First-principles data

At the HSE06 level, rhombohedral ZrPu3Rb4S8 (R-3m, rhombohedral) shows a theoretical energy band gap of 0.00 eV.

According to DD-RSH-CAM, a Ca vacancy in rhombohedral CaBa2C6O6N6 (R-3, rhombohedral) (remark: further charges may be stable) has a trap level E_t − E_v (-/2-) of 1.98 eV and a trap depth E_c − E_t (-/2-) of 5.83 eV.

According to r2SCAN+rVV10, CuAlS2(110)/La2Zr2O7(110) has an ideal work of separation of 0.916 J/m2, a smallest cross-interface atomic separation of 1.75 angstrom and an interface dipole Δ of 1.60 eV.

According to r²SCAN, tetragonal ZnNi3 (I4/mmm, tetragonal) has a bulk modulus B of 192 GPa.

At the r²SCAN level, Gd2Ge2O7 (P1) shows a shortest Ge–O bond length of 1.71 angstrom and a shortest Gd–O bond length of 2.26 angstrom.

At the r²SCAN level, cubic WYRaRbO6 (F-43m, cubic) shows a shear modulus μ of 84 GPa and a Young's modulus (Y) of 211 GPa.

At the HSE06 level, Te substituting for Ge or Si at the Ge/Si(111) heterointerface (1.95×10¹⁴ per cm²) shows an energy of the substitutional solute deep inside the Si region, relative to the primary interface site of 0.01 eV, an energy change on moving the impurity from the main interface site to a substitutional site in the third atomic layer of Si of 0.01 eV, an E_rel (substitutional, Si atomic layer 2, main interface site = 0) of 0.00 eV and an energy of the substitutional solute deep inside the Ge region, relative to the primary interface site of 0.23 eV.

At the HSE06 level, rhombohedral Sb2TeS2 (R3m, rhombohedral) shows an ε_inf of 18.8, a RI of 4.34, a refractive index anisotropy (Δn) of 1.319, a normal-incidence reflectivity from ε_∞ of 0.391 and an electronic polarizability α_e of 27.4 Å³ per formula unit.

According to r²SCAN, rhombohedral Zn15Pd2Ca2 (R-3m, rhombohedral) has a L* value of 86, a CIELAB a* of 2, a CIELAB b* (+ yellow, − blue) of 3 and a metric chroma C*_ab of 4.

According to r2SCAN+rVV10, CuScO2(10-10)/ScAl3N4(010) [wurtzite (11-20)] has an ideal work of separation of 1.50 J/m2, a smallest cross-interface atomic separation of 1.75 angstrom and an interface dipole Δ of -0.25 eV.

At the B3PW91 level, C2H8CdN2O4Te2 (P21/c) (at 8 GPa) shows a theoretical energy band gap of 3.38 eV.

According to r2SCAN shifted to the HSE06 gap, cubic Rh4FeCoS8 (F-43m, cubic) has a n_∞ of 3.80, an ε_inf of 14.4, a RI at 589 nm of 4.72, a lowest photon energy with direct absorption coefficient α_dir ≥ 1 μm⁻¹ of 1.57 eV, a theoretical excess of the optical onset over the energy gap of 0.14 eV and a lowest photon energy with direct absorption coefficient α_dir ≥ 10 μm⁻¹ of 1.67 eV.

At the r²SCAN level, monoclinic Al3ScN4 (Cm, monoclinic) (at 300 K) shows a lattice thermal conductivity of 85 W/m·K, a lattice thermal conductivity κ_l in the absence of isotopic disorder of 85 W/m·K, a phonon thermal conductivity κ_ph in grains of size 100 nm of 38 W/m·K, a lattice thermal diffusivity of 36 mm²/s, a constant-volume heat capacity of 2.36 MJ/(m³ K) and a heat-capacity-weighted anharmonic phonon linewidth as a percentage of frequency of 0.31.

At the r²SCAN level, hexagonal chromium(II) sulfide (CrS) (P63/mmc, hexagonal) (+1.2% biaxial strain in the (0001) plane) shows a density of states within about 0.2 eV of the Fermi energy of 0.986 states/eV per atom, a mean carrier speed at the Fermi energy of 2.624 10⁵ m/s, a maximum local spin moment of 3.270 μ_B, an orbital magnetic moment μ_L of the most magnetic species of -0.020 μ_B, a strain energy per atom of 2.245 meV atom⁻¹ and an average in-plane stress (σ_xx + σ_yy)/2 (tensile > 0) of 1.732 GPa. In experiments on unstrained CrS (monoclinic, C2/c), the ordered moment is 3.4 μB (for Cr, neutron diffraction).

At the r²SCAN level, trigonal Ir2Ba5O9 (P321, trigonal) shows an energy above the hull (EAH) of 0.0 meV atom⁻¹, an atomisation energy per atom of 5.35 eV per atom, a crystallographic density D_x of 7.60 g/cm3 and a formation enthalpy with spin-orbit coupling of -2.243 eV per atom.

According to r2SCAN+rVV10, tetragonal Al2InAg3Se6 (I-4, tetragonal) has a B/G ratio of 4.10, a P-wave velocity V_P of 3.82 km/s, a shear-wave speed c_s of 1.64 km/s, a mean sound velocity v_m of 1.85 km/s, a Debye temp. of 188 K and a minimum lattice thermal conductivity of 0.46 W/m·K.

According to r²SCAN, hexagonal SnInZr4N2 (P-6m2, hexagonal) has a V/N of 17.4 Å³/atom.

At the r2SCAN+rVV10 level, orthorhombic Pt4Sr3Sb4 (Immm, orthorhombic) shows an interband ε_2 at 3 eV of 8.3 and an interband ε_2 at 5 eV of 7.3.

At the r2SCAN+rVV10 level, rhombohedral NiMgF6 (R-3, rhombohedral) shows a net spin moment of 0.00 Bohr magnetons per atom.

According to r2SCAN shifted to the HSE06 gap, monoclinic SnKRbO3 (C2/c, monoclinic) has a n_∞ of 1.71, an ε_inf of 2.94, a RI at 589 nm of 1.74, a birefringence in the long-wavelength limit of 0.056, a birefringence Δn at 589 nm of 0.061 and an Abbe number (ν_d) of 31.

At the r²SCAN level, rhombohedral Ag3Y3TeS8 (R-3m, rhombohedral) shows an Ag 4d orbital occupancy per atom of 9.9, a normalized first moment of the occupied Ag 4d projected density of states about the VBM of -2.78 eV, an Y 4d orbital occupancy per atom of 1.7, a Te 5s orbital occupancy per atom of 2.0, a normalized first moment of the occupied Te 5s projected density of states about the VBM of -11.20 eV and a Te 5p orbital occupancy per atom of 2.9.

According to r2SCAN with HSE06 band edges, a Pt vacancy in half-Heusler PtTbSb (in the growth that favours it most) has a ΔH_f (E_F = E_VBM + E_g/2) of 0.45 eV.

At the r2SCAN+U level, spinel manganese ferrite (Fd-3m, cubic) shows a theoretical energy band gap of 1.03 eV. Experiment gives MnFe2O4 (Fd-3m) an optical gap of 1.5 eV (nanostructure, 6 nm, diffuse reflectance).

According to r²SCAN, H interstitial migration in cuprite cuprous oxide (+1 charge state) (remark: this method missed its lab check) has a migration energy for three-dimensional diffusion of 0.25 eV.